First-principles data

Q: What does r2SCAN+rVV10 give for USr2Se4 (Pbam)?
A: The volume is 30 Å³ per atom.

Q: What does r2SCAN give for chalcopyrite InCuSe2?
A: The volume is 25 Å³ per atom.
In the lab, it shows a volume of 24.30 Å³/atom (293 K, diffraction).